crystal	symmetry	system	theory	remark	result	measured
lambda-EuBO3	-	-	r2SCAN	-	heat of formation -2.98 eV per atom	-
SnPTe3	P21/c	-	HSE06@PBE	-	computed minimum vertical band gap 1.080 eV	-
Sr3La	Pm-3m	-	PET-OMAD-S (machine-learned potential)	-	heat of formation 0.22 eV per atom	-
SmVO4	I41/amd	-	r2SCAN, with a core hole	-	site-averaged oxygen 1s XPS binding energy calculated with a core hole 527.77 eV; range of O 1s core-level binding energies across sites 0.00 eV	-
Sn2Si2CGe3	R3m	-	PET-OMat-S (machine-learned potential)	-	lowest zone-centre optic mode frequency (negative when imaginary) 35.40 1/cm	-
ordered Al0.5In0.5Sb	P-4m2	-	PET-OMAD-S (machine-learned potential)	-	arithmetic mean of the Voigt and Reuss shear moduli 23.83 GPa; Young's modulus E in the Hill approximation 60.99 GPa; highest Γ-point phonon frequency of the simulation cell 302.6 1/cm; ΔH_mix relative to AlSb (F-43m) and InSb (F-43m) 8.386 meV atom⁻¹; νH 0.280; polycrystalline longitudinal sound velocity 3.930 km s⁻¹	-
delafossite CuAlO2	R-3m	-	vdW-DF-cx	-	volume 10.0 Å³/atom	volume = 10.04 Å³/atom (diffraction)
CrGeTe2(10-10) slab	P-3m1	14.4 Å slab	LDA	-	net magnetic moment μ 1.00 μ_B/atom	-
Hg2WO4	C2/c	-	r2SCAN, averaged at 300 K	-	avg. mh* 0.72 mₑ	-
TlPaSe3	P63mc	-	r2SCAN+rVV10	-	calculated density 6.83 g/cm³; atomisation energy per atom 4.56 eV per atom	-
3C-SiC	-	biaxially strained by +2% in the (110) plane	revPBE+D3	-	electron effective mass 0.30 mₑ	unstrained SiC (zincblende, F-43m): electron mass = 0.31 m_e
Fe3P	Pnma	-	PBE	-	calculated density 7.22 g/cm³; ΔE vs. competing phases 77 meV atom⁻¹; atomisation energy per atom 4.84 eV per atom; DOS(EF) 1.01 per eV per atom	Fe3P (amorphous): density = 7 g/cm³
Y3O4Br	Cmcm	-	r2SCAN	-	calculated density 4.93 g/cm³; ΔE vs. competing phases 0 meV atom⁻¹; atomisation energy per atom 6.76 eV per atom	-
Ce3Pt2Sn3	Cmcm	-	r2SCAN	-	calculated density 9.53 g/cm³; ΔE vs. competing phases 12 meV atom⁻¹; atomisation energy per atom 5.16 eV per atom; DOS(EF) 0.48 per eV per atom	-
Sr(NH2)2	I41/amd	-	r2SCAN	-	heat of formation -0.64 eV per atom	formation enthalpy = -83.2 kcal/mol (298 K)
α-quartz BeF2	P3121	-	PBEsol	-	B0 18 GPa	BeF2 (amorphous): bulk modulus = 19 GPa (adiabatic)
Na2TiTeO6	R-3	-	r2SCAN	-	volume 11.0 Å³/atom	-
Cs3NiCl5	Cmcm	-	r2SCAN+U	-	calculated density 3.68 g/cm³; ΔE vs. competing phases 49 meV atom⁻¹	-
NaCr2F6	P1	-	r2SCAN+U	-	calculated density 3.42 g/cm³; ΔE vs. competing phases 38 meV atom⁻¹	-
cubic CaZrO3	-	at a pressure of 4.5 GPa	rigid-ion Morse (force field)	-	lowest zone-centre optic mode frequency (negative when imaginary) -85.02 1/cm	-
TaMoSe4	Cm	ultrathin sheet, 2-layer slab	PBE+D3(BJ)	-	cleavage energy Ecl 0.64 J m⁻²	-
RbCuCrS4	I-4	-	r2SCAN	-	volume 23.9 Å³/atom	-
OsNb4N3H2	P-6m2	-	r2SCAN	-	net magnetic moment μ 0.00 μ_B/atom	-
CoF3	Pnma	-	r2SCAN+U	-	heat of formation -2.13 eV per atom	CoF3 (R-3c): formation enthalpy = -187 kcal/mol (single crystal, 298 K)
AgScO2	P63/mmc	-	r2SCAN+rVV10	-	volume 13.6 Å³/atom	-
Ti2AlB	P63/mmc	-	PBEsol	-	B0 117 GPa	-
ScRh3Be	Pm-3m	-	r2SCAN	-	calculated density 8.52 g/cm³; atomisation energy per atom 5.35 eV per atom; DOS(EF) 0.642 per eV per atom	-
LiCu2Al	Fm-3m	-	LDA	without LO-TO splitting	top zone-centre optical mode 446 1/cm	-
CuAlGeSe4	I-4	-	r2SCAN+rVV10	-	volume 22.9 Å³/atom	-
H2CdO2	P-3m1	-0.8% biaxial strain in the (0001) plane	PBE+D3(BJ)	doubtful	smallest first-neighbour distance of hydrogen 0.983 Å; longest H bond length in the first coordination shell 0.983 Å	-
Hf2TlC MAX phase	-	-	phonons alone in r2SCAN, at 300 K	-	electronic mean free path ℓ at T = 300 K calculated with r²SCAN 18.0 nm	-
Zr4CN3	Pm-3m	-	PET-OMAD-S (machine-learned potential)	without LO-TO splitting	top zone-centre optical mode 551 1/cm	-